Cu2MnGeSe4 (space group I-42m, No. 121) was studied in HSE06, where its volume equals 22.8 Å3/atom.
Within SevenNet-l3i5 (machine-learned potential), intermetallic Zr3Rh2PdAl3 (space group P-62m, No. 189) is found to have a volume of 17.6 Å3/atom.
Cu2SnV3(PO4)6 (space group P1, No. 1) was studied in r2SCAN+U, where its volume equals 12.3 Å3/atom.
francium rubidium bismuth fluoride (Fr2RbBiF6) (space group Fm-3m, No. 225) was studied in PET-MAD-S 1.6 (machine-learned potential), where its volume equals 24.0 Å3/atom.
MgCd3S3Se (space group P3m1, No. 156) (P = 1 GPa) was studied in SG4, where its volume equals 24.6 Å3/atom.
Within PBEsol, ordered Ta2Si0.75Ge0.25 (space group P422, No. 89) is found to have a volume of 16.0 Å3/atom.
Within r²SCAN, HfV2B4 (space group Immm) is found to have a volume of 9.4 Å3/atom.
copper gold germanide (Cu6AuGe2) (space group Immm, No. 71) was studied in r²SCAN, where its volume equals 13.4 Å3/atom.
NaCl-type SrS (uniaxially strained by -0.8% along [111]) was studied in mBEEF, where its volume equals 28.0 Å3/atom. In experiments on unstrained SrS (Fm-3m), the volume is 27.27 Å³/atom (diffraction).
intermetallic Ni2RhCu5 (space group Pbam, No. 55) was studied in r²SCAN, where its volume equals 11.5 Å3/atom.
Within r²SCAN, intermetallic FeRh5Ga6 (space group Immm, No. 71) is found to have a volume of 13.3 Å3/atom.
Within r2SCAN+rVV10, CsAlTe2 (space group C2/c) is found to have a volume of 40.0 Å3/atom.